Within r2SCAN+rVV10 shifted to the HSE06 gap, Cs2Li2SrBr6 (C2/m) is found to have a refractive index at 589 nm (along b) of 1.68, a refractive index at 589 nm (at 25° from c) of 1.68 and a refractive index at 589 nm (at 52° from a) of 1.69.

IrSbXeF12 (Cc) was studied in r2SCAN+rVV10 shifted to the HSE06 gap, where its refractive index at 589 nm (nearly perpendicular to the bc plane) equals 1.60, its refractive index at 589 nm (at 7° from c) equals 1.68 and its refractive index at 589 nm (along b) equals 1.77.

Within r2SCAN+U shifted to the HSE06 gap, SrFeO3 (C2221) is found to have a refractive index at 589 nm (along a) of 2.69, a refractive index at 589 nm (along b) of 1.76 and a refractive index at 589 nm (along c) of 3.56.

Within r2SCAN+U+rVV10 shifted to the HSE06 gap, AgMnF4·4H2O (P2_1/m) is found to have a refractive index at 589 nm (at 48° from a) of 1.54, a refractive index at 589 nm (along b) of 1.57 and a refractive index at 589 nm (at 34° from c) of 1.65.

NaCuPO4 (P21/c) was studied in r2SCAN shifted to the HSE06 gap, where its refractive index at 589 nm (at 53° from a) equals 1.68, its refractive index at 589 nm (along b) equals 1.74 and its refractive index at 589 nm (at 23° from c) equals 1.80.

Within r2SCAN shifted to the HSE06 gap, Na2PmSmS4 (P2/m) is found to have a refractive index at 589 nm (perpendicular to the ab plane) of 2.25, a refractive index at 589 nm (along b) of 2.41 and a refractive index at 589 nm (along a) of 2.41.

Within r2SCAN shifted to the HSE06 gap, hexagonal calcium fluoride phosphate (Ca<sub>5</sub>(PO<sub>4</sub>)<sub>3</sub>F) (P6<sub>3</sub>/m) is found to have a refractive index at 589 nm (across c) of 1.66 and a refractive index at 589 nm (along c) of 1.67. Measurements on Ca5(PO4)3F (P63/m) find a refractive index of 1.633 (fluorapatite, single crystal, at 589 nm, in the basal plane, flux-grown, near stoichiometric) and a refractive index of 1.63 (at 589 nm, along c).

Within r2SCAN shifted to the HSE06 gap, monoclinic BeF<sub>6</sub>Na<sub>2</sub>Rb (C2/c) is found to have a refractive index at 589 nm (at 31° from a) of 1.28, a refractive index at 589 nm (along b) of 1.28 and a refractive index at 589 nm (at 57° from c) of 1.43.

tetragonal F<sub>6</sub>Fr<sub>2</sub>W (I4/mmm) was studied in r2SCAN+U shifted to the HSE06 gap, where its refractive index at 589 nm (across c) equals 1.58 and its refractive index at 589 nm (along c) equals 1.57.

alpha-lead tetragermanate was studied in r2SCAN shifted to the HSE06 gap, where its refractive index at 589 nm (across c) equals 1.92 and its refractive index at 589 nm (along c) equals 1.89. In the lab, PbGe4O9 (otjisumeite) shows a refractive index of 1.943 (single crystal, at 589 nm, greatest principal value) and a refractive index of 1.92 (single crystal, at 589 nm, least principal value).

Within r2SCAN shifted to the HSE06 gap, Cu2MnGeS4 (I-42m) is found to have a refractive index at 589 nm (across c) of 3.00 and a refractive index at 589 nm (along c) of 3.13.

Within r2SCAN+rVV10 shifted to the HSE06 gap, rhombohedral Ac<sub>2</sub>KS<sub>6</sub>U (R3) is found to have a refractive index at 589 nm (across c) of 2.31 and a refractive index at 589 nm (along c) of 2.29.

Within r2SCAN shifted to the HSE06 gap, orthorhombic NbO<sub>4</sub>Sb (Pnna) is found to have a refractive index at 589 nm (along a) of 2.43, a refractive index at 589 nm (along b) of 2.36 and a refractive index at 589 nm (along c) of 2.37. Experimentally, NbO4Sb (stibiocolumbite, Pna21) has a refractive index of 2.4588 (at 589 nm, greatest principal value, natural mineral, may contain Ta) and a refractive index of 2.46 (at 589 nm, greatest principal value).

trigonal Ge<sub>2</sub>O<sub>6</sub>Po (P-31m) was studied in r2SCAN shifted to the HSE06 gap, where its refractive index at 589 nm (across c) equals 2.28 and its refractive index at 589 nm (along c) equals 2.31.

Within r2SCAN shifted to the HSE06 gap, monoclinic As<sub>3</sub>KMg<sub>3</sub>O<sub>12</sub>Pd (C2/c) is found to have a refractive index at 589 nm (at 6° from c) of 1.74, a refractive index at 589 nm (nearly perpendicular to the bc plane) of 1.78 and a refractive index at 589 nm (along b) of 1.85.

Within r2SCAN+rVV10 shifted to the HSE06 gap, orthorhombic Pd<sub>2</sub>Te<sub>3</sub> (Pmmn) is found to have a refractive index at 589 nm (along a) of 4.16, a refractive index at 589 nm (along b) of 4.70 and a refractive index at 589 nm (along c) of 3.71.